Ir2Pt (I4/mmm), Ni substituting for Pt, 1 in 9; r²SCAN; cell parameter a: 2.731 Å; lattice parameter c: 11.63 Å; mean dopant–neighbour distance over the 12 closest atoms: 2.731 Å; per-atom volume change ΔV/V0: -0.920 %
claudetite I (As₂O₃); BEEF-vdW; cell parameter a: 4.719 Å; lattice constant b: 14.026 Å; lattice parameter c: 7.221 Å; unit-cell angle β: 127.80 degrees [lab value: a = 4.546, b = 13.001 Å (X-ray diffraction, on the paper's own axes)]